DFT results

With DFT (r2SCAN), we obtain for tetragonal Sc$_2$IrPd in P4/mmm a L* of 74, a color coordinate a* of 0.00, a CIELAB b* of 16 and a metric chroma C*$_{ab}$ of 16.
Calculations on orthorhombic KNa$_2$ZnH$_5$ in Immm with DFT (PBEsol) yield a ΔH$_f$ of -0.14 eV per atom.
Calculations on cubic InAl$_3$Sb$_4$ in P-43m with DFT (r2SCAN) yield an ε$_{elec}$ from r2SCAN of 11.00.
Calculations on Ca2CuScO3Se in P4/nmm with r2SCAN shifted to the HSE06 gap yield a long-wavelength index of refraction of 2.24, an ion-clamped dielectric constant of 5.03, a refractive index at 589 nm of 2.36, a birefringence in the long-wavelength limit of 0.005, a Δn(589 nm) of 0.028 and a photon energy at which the direct absorption coefficient reaches 1 μm⁻¹ of 2.65 eV.
Calculations on trigonal Cs$_2$PuCl$_6$ in P-3m1 (under biaxial strain of +0.8% in the (11-20) plane) with DFT (PBEsol) yield a lowest q = 0 optical phonon frequency ν$_{opt}$ (minus sign if imaginary) of 37.14 cm-1.
Calculations on M-fergusonite TbNbO$_4$ with DFT (r2SCAN) yield a root-mean-square displacement of Tb along one axis at 0 K of 0.030 Å, a root-mean-square displacement of Nb along one axis at 0 K of 0.032 Å and a root-mean-square displacement of O along one axis at 0 K of 0.056 Å.
With r2SCAN with HSE06 band edges, we obtain for Sn on the In site (SnIn) in cubic InAl$_3$As$_4$ in P-43m (in the growth environment that most promotes this defect) a formation energy at the VBM for charge state +1 of -0.92 eV, a formation energy at the VBM for charge state 0 of 1.04 eV and a formation energy at the VBM for charge state -1 of 3.23 eV.
With r2SCAN+rVV10, we obtain for the SiO$_2$ (001) [I-42d]/cubic GaAs (100) interface a minimum atom–atom distance between film and substrate of 1.85 Å.
Calculations on orthorhombic PdPtGa in Pnma with DFT (r2SCAN) yield a Pd 4d partial density of states at the Fermi level per eV per Pd atom of 0.27, a Pt 5d partial density of states at the Fermi level per eV per Pt atom of 0.30, a Ga 4s partial density of states at the Fermi level per eV per Ga atom of 0.070 and a Ga 4p partial density of states at the Fermi level per eV per Ga atom of 0.28.
Calculations on LiGd2SiB3O10 in P21 with PBEsol ΔSCF, scaled to measurement yield an est. first 4f-to-5d transition energy of Ce(III) in absorption of 3.41 eV.
Calculations on the cubic AuZn (110)/cubic Cu$_3$TaSe$_4$ (110) interface with r2SCAN+rVV10 yield a minimum atom–atom distance between film and substrate of 2.54 Å and an interface dipole potential of 0.63 eV.
With DFT (r2SCAN), we obtain for trigonal Li$_3$CeSb$_2$ in P-3m1 (temperature: 300 K) a κ$_L$ along a of 5.0 W/m-K, a lattice thermal conductivity along the b axis of 5.0 W/m-K and a κ$_L$,c of 4.4 W/m-K.
Calculations on the tetragonal Nb$_5$Se$_4$ (100)/orthorhombic Sb$_2$S$_3$ (100) interface with r2SCAN+rVV10 (remark: this method failed a lab check: work of separation) yield a work of separation (WoS) of 0.15 J m-2.
Calculations on triclinic CuMgP$_2$O$_7$ in P-1 with DFT (r2SCAN) yield an elastic constant C$_{45}$ of -0.1 GPa, an elastic constant C$_{46}$ of 0.2 GPa and an elastic constant C$_{56}$ of 0.6 GPa.
Calculations on orthorhombic B$_5$N$_3$PAs in Imm2 (P = 2 GPa) with hybrid DFT (HSE06) yield a computed energy band gap of 1.28 eV.
Calculations on Zr3InC2 in P63/mmc with DFT (r2SCAN) yield an incompressibility of 147 GPa.
With r2SCAN+rVV10, we obtain for cubic Fr$_2$LiAmI$_6$ in Fm-3m a magnetic moment of 0.60 μB per atom.
Calculations on Lu4CO3 in Cmmm with SevenNet-0 (machine-learned potential) yield a V/N of 13.5 Å3/atom.
With hybrid DFT (HSE06), we obtain for Ge on Al's site next to Zr on Al's site in α-Al2O3 in R-3c a trap level E$_t$ − E$_v$ (2+/0) of 4.67 eV, a trap depth E$_c$ − E$_t$ (2+/0) of 3.43 eV, an acceptor ionization energy (0/1-) of 6.71 eV, a trap depth E$_c$ − E$_t$ (0/1-) of 1.40 eV, a trap level E$_t$ − E$_v$ (1-/2-) of 6.93 eV and a trap depth E$_c$ − E$_t$ (1-/2-) of 1.18 eV.
With r2SCAN+rVV10, we obtain for the chalcopyrite CuBS$_2$ (110)/rhombohedral InSe (0001) interface a work of separation (WoS) of 0.24 J m-2, a minimum atom–atom distance between film and substrate of 3.37 Å and an interface dipole potential of -0.04 eV.
With r2SCAN+rVV10, we obtain for the face-centered cubic Al (100)/eulytine-type Bi$_4$Ge$_3$O$_{12}$ (100) interface a minimum atom–atom distance between film and substrate of 1.75 Å and an interface dipole potential of -0.674 eV.
With r2SCAN+U+rVV10, we obtain for orthorhombic Rb$_2$CuBrCl$_3$ in Aea2 a Rb 4p orbital occupancy per atom of 6.0, a rubidium 4p band centre (filled states only, valence band top at zero) of -9.16 eV, a Cu 3d orbital occupancy per atom of 9.4, a copper 3d band centre (filled states only, valence band top at zero) of -3.42 eV, a Br 4p orbital occupancy per atom of 5.6 and a bromine 4p band centre (filled states only, valence band top at zero) of -1.25 eV.
Calculations on orthorhombic Pd$_4$PtCu$_3$ in Pmma with DFT (r2SCAN) yield an unscreened plasma energy of the conduction electrons of 3.49 eV, a minimum unscreened plasma energy over polarizations of 2.67 eV, a −ε′/ε″ (633 nm) of 0.60, a solar absorptance of an opaque sample of 30 %, a VLT (10 nm film) of 23 % and a spectral width of the hyperbolic regime of 0.00 eV.
With DFT (r2SCAN), we obtain for trigonal Ca$_3$Al$_3$NbSi$_2$O$_{14}$ in P321 a largest linear electro-optic coefficient of 0.83 pm/V, a max. electro-optic FOM (n³r) of 4.55 pm/V and a maximum n³r/ε with ε along the applied field of 0.32 pm/V.
Calculations on Cr2AlC in R-3m with hybrid DFT (HSE06) yield a magnetic moment of 1.11 μB per atom.
Calculations on orthorhombic Y$_2$RhSbO$_7$ in Imma with DFT (r2SCAN) yield a B/G of 1.85, a longitudinal wave speed c$_L$ of 7.27 km/s, a transverse sound velocity of 4.08 km/s, an average sound speed v$_{avg}$ of 4.54 km/s, a Debye temperature θ$_D$ of 587 K and a lower limit of lattice thermal conductivity of 1.6 W/m-K.
With DFT (r2SCAN), we obtain for TiSnS2 in P63/mmc a net magnetization of 0.11 T and an electron spin polarisation at ε$_F$ of 55 %.
With r2SCAN+rVV10, we obtain for trigonal MoSeS in P-3m1 (temperature: 600 K) a median group velocity v$_g$ of the heat carriers in the direction of maximum thermal conductivity of 2.9 km/s and a median lifetime of heat-carrying phonons along the direction of highest thermal conductivity of 14 ps.
Calculations on triclinic C$_{14}$H$_{13}$N$_3$ in P-1 with r2SCAN+rVV10 yield a distance to the convex hull of 175 meV/atom, an atomisation energy per atom of 5.10 eV per atom and a ρ of 1.33 g/cc.
Calculations on α-MoO3 in Pnma (on the r2SCAN+rVV10 structure) with QSGW yield a computed energy band gap of 4.57 eV. As measured, it has a band gap of 3.2 eV (orthorhombic alpha-MoO3).
With DFT (r2SCAN), we obtain for a-Ta$_{50}$Ir$_{50}$ (remark: a learned potential made the glass; some cells are partly ordered) a specific heat capacity in the harmonic approximation at 500 K of 0.132 J/(g K) and a specific heat capacity in the harmonic approximation at 600 K of 0.133 J/(g K).
With evGW0 from r2SCAN, we obtain for rhombohedral AgAsO$_3$ in R-3 a minimum direct band gap (evGW0) of 2.76 eV.